Simulation summary

rhombohedral tricalcium silicate [R3m, rhombohedral], free holes; r2SCAN + SOC; highest power factor over relaxation time (300 K) 8.5 ×10¹⁰ W/(m K² s); highest power factor over relaxation time (600 K) 7.7 ×10¹⁰ W/(m K² s); highest power factor over relaxation time (900 K) 6.1 ×10¹⁰ W/(m K² s)
K2ZrF6 (potassium fluorozirconate) [C2/c, monoclinic], 300 K; r2SCAN meta-GGA; frequency below which heat is carried in 100 nm grains (50%) 65 cm-1; frequency below which heat is carried in 100 nm grains (90%) 439 cm-1
TbHoO2Br2 [P4mm, tetragonal]; r2SCAN+rVV10; layer spacing in the crystal 8.20 Å; shortest contact between layers 3.82 Å
TaNb2P3 [Cm, monoclinic], neutral H at an interstitial site (H_i), pure-element reservoirs, 48-atom supercell; DFT (PBEsol) (remark: doubtful: it relaxed to a cell whose proportions differ from the given one's by over 8%); formation energy -0.28 eV
AgCuF6 [R-3], +2.4% biaxial strain in the (11-20) plane, other dimensions held; HISS; lowest optical phonon at the zone centre (negative if imaginary) 101.4 cm⁻¹
YNi2B2(310) surface [C2/c, monoclinic], NiB2 termination above Y; r2SCAN meta-GGA; surface energy 2.16 J/m²
Ba2CuMgFe2F14 [C2/c]; r2SCAN+U; energy above hull 23 meV/atom; density 4.68 g/cm³
Sr3Ta2O8 [C2/c, monoclinic]; r2SCAN meta-GGA; shear modulus 39.2 GPa; Young's modulus 103 GPa; Poisson ratio 0.32; density 6.29 g/cm³; hydrostatic bulk modulus 91.7 GPa; universal anisotropy index 0.75
Pb3SnS4 [R-3m], +2.4% biaxial strain in the (0001) plane; BEEF-vdW (remark: without LO-TO splitting); highest zone-center phonon frequency 218 cm⁻¹
SrGa2Cl8 [P2/c, monoclinic]; r2SCAN+rVV10; energy above hull 0.0 meV/atom; cohesive energy 3.52 eV/atom; density 2.82 g/cm³
Sr2IrNiO6(100) surface [I4/m, tetragonal], thickness t = 10.9 Å; r2SCAN+rVV10; largest spin moment on one atom 1.625 μB
LaAgZn3 [P63/mmc, hexagonal]; r2SCAN meta-GGA; field gradient Vzz (Zn) -3.29 ×10²¹ V/m²; field gradient's asymmetry (Zn) 0.22; quadrupole coupling size (Zn) 9.71 MHz; highest NQR line (Zn) 2.89 MHz
C6H6CaCl2N2O [Pc]; r2SCAN+rVV10 and r2SCAN (remark: signs depend on the cell's orientation); piezoelectric stress coefficient (e11) 0.00 C/m²; piezoelectric stress coefficient (e12) -0.04 C/m²; piezoelectric stress coefficient (e13) -0.04 C/m²; piezoelectric stress coefficient (e15) 0.02 C/m²; piezoelectric stress coefficient (e24) 0.00 C/m²; piezoelectric stress coefficient (e26) 0.01 C/m²
Sc3Rh2Sn [P4/mmm]; r2SCAN meta-GGA; interband ε2 (0.5 eV) 36; interband ε2 (0.75 eV) 57; interband ε2 (1 eV) 47; interband ε2 (1.25 eV) 32; interband ε2 (1.5 eV) 22; interband ε2 (2 eV) 18
Sc4AgAl3 [Pmmm, orthorhombic]; rev-vdW-DF2; volume 19.3 Å³ per atom
MnSiB [P21/m, monoclinic]; r2SCAN meta-GGA; reflectance (450 nm) 46 %; reflectance (550 nm) 49 %; reflectance (633 nm) 47 %; reflectance (650 nm) 47 %
La2Hf2O7 (110) [Fd-3m] with a TiSi2 (021) [Cmcm] overlayer; r2SCAN+rVV10 with HSE06 band edges (remark: this method failed a lab check: a barrier's change between two metals on one substrate); electron barrier 1.94 eV; hole barrier 3.96 eV
Cu3Si (tricopper silicide) [P63/mmc, hexagonal]; r2SCAN meta-GGA; density 7.80 g/cm³; energy above competing phases 24 meV/atom; cohesive energy 4.14 eV/atom; states at Fermi level 0.25 per eV per atom
Cu(NH3)2Cl2 [Cmcm]; r2SCAN+rVV10; energy above hull 30 meV/atom; cohesive energy 3.37 eV/atom; density 2.43 g/cm³ [experimental value: Cu(NH3)2Cl2 (phase not stated): density = 2.32 g/cm³ (298 K)]
KNa2SbCl6 [R3, rhombohedral]; r2SCAN+rVV10; elastic constant (C15) 1.2 GPa
non-crystalline Zr0.81Hf0.14Si0.05OxNy (N/(N+O) = 0.2); r2SCAN with HSE06's shift (remark: a learned potential made the glass); calculated Tauc gap 3.74 eV; refractive index at 633 nm 2.321
Mn4HgO5 [I4/m, tetragonal], keeping the Cd4HgO5 lattice; HSE06 hybrid DFT; net magnetic moment 1.88 μB per atom
a-Cu9Ni63Si28; r2SCAN meta-GGA (remark: a learned potential made the glass; some cells are partly ordered; this method failed its lab check); total thermal conductivity (100 K) 2.68 W/(m K); total thermal conductivity (150 K) 3.87 W/(m K); total thermal conductivity (200 K) 4.99 W/(m K); total thermal conductivity (250 K) 6.09 W/(m K); total thermal conductivity (400 K) 9.27 W/(m K); total thermal conductivity (500 K) 11.3 W/(m K)
Th2N2Te [I4/mmm, tetragonal]; r2SCAN meta-GGA; formation energy -2.08 eV per atom
K2GeH6 [Fm-3m, cubic]; r2SCAN0; calculated smallest direct gap 3.396 eV
MnRhZn4 [Immm]; r2SCAN meta-GGA; largest spin moment within a sphere 3.94 μB
Ta2CuGa3(11-20) surface [P63/mmc, hexagonal]; DFT (PBEsol); surface energy 1.81 J/m²
SrLa2Ni [R3m, rhombohedral]; r2SCAN meta-GGA; density 4.64 g/cm³
Ir4ZnB3 [Pmmm, orthorhombic]; r2SCAN meta-GGA; mean Bader basin volume (Ir) 15.7 Å³; mean Bader basin volume (Zn) 10.9 Å³; mean Bader basin volume (B) 6.0 Å³
Ca3Y2Hf7Al2Te5 [I4/mmm, tetragonal]; DFT (PBEsol); density 7.95 g/cm³; energy above competing phases 31 meV/atom; states at Fermi level 0.48 per eV per atom
Pb2(BO3)Br [P321], interstitial Br, in the growth that favours it most; r2SCAN with HSE06 band edges; formation energy with Fermi level at valence band top (charge 0) 1.88 eV; formation energy with Fermi level at valence band top (charge -1) 2.96 eV
wurtzite zinc sulphide, +2% equibiaxial strain in (10-10); DFT (PBEsol); lowest optical phonon at the zone centre (negative if imaginary) 72.51 cm⁻¹; mean lattice thermal conductivity at 300 K 35.05 W/(m K); lattice thermal conductivity across the c axis at 300 K 34.13 W/(m K); lattice thermal conductivity along the c axis at 300 K 36.90 W/(m K); mean lattice thermal conductivity at 300 K with a single isotope of each element 38.44 W/(m K) [experimental value: unstrained ZnS (F-43m): thermal conductivity = 27 W/(m K) (300 K); unstrained ZnS (wurtzite, P63mc): thermal conductivity = 27 W/(m K) (in the basal plane)]